DFT results

Formula & Space group & Case & Theory & Remark & Result \\
\hline
Sc₂Co₃Pt & R-3m & - & DFT (r2SCAN) & - & mean Bader charge (Sc) 1.54 e; mean Bader charge (Co) -0.45 e; mean Bader charge (Pt) -1.73 e \\
K₂TiBr₄Cl₂ & I4/mmm & - & optB88-vdW & - & lowest optical phonon at the zone centre (negative if imaginary) -38.68 cm⁻¹ \\
W₆AlGe & Pm-3 & - & DFT (r2SCAN) & - & energy of formation 0.02 eV/atom \\
CaCu₃Fe₂Sb₂O₁₂ & Pn-3 & - & r2SCAN+U & without LO-TO splitting & top optical phonon 705 cm-1 \\
MgPdF6 & R-3 & pH: 7 & a Pourbaix diagram (r2SCAN, with tabulated energies of ions and oxides) & - & driving force to decompose in water at pH 7 and 1.23 V 0.64 eV per atom; share of its atoms other than O and H that dissolve or leave as gas at pH 7 and 1.23 V 88 %; volume of the solids with oxygen that it turns into at pH 7 and 1.23 V, over its own 0.3 \\
ordered ZrSe₀.₅S₁.₅ & C2/m & substitutional fluorine on the sulfur site (F_S), Wyck. 4i, x/a = 0.37, y/b = 0, z/c = 0.05 & r2SCAN+rVV10 with HSE06 band edges & - & transition level above valence band (+1/0) 1.33 eV; transition level below conduction band (+1/0) 0.01 eV \\
Y₂Pt₂Bi & P4/mbm & substitutional lutetium on the yttrium site (Lu_Y), 1/12 substitution & DFT (r2SCAN) & - & lattice constant a 7.948 Å; lattice constant c 3.588 Å; mean distance from the doped site to its 6 nearest neighbours 2.904 Å; change in volume per atom -0.408 % \\
bixbyite In₂O₃ & - & biaxially strained by -1.5% in the (111) plane & SevenNet-l3i5 (machine-learned potential) & - & energy relative to the unstrained cell 4.306 meV/atom; mean in-plane stress, positive in tension -3.421 GPa \\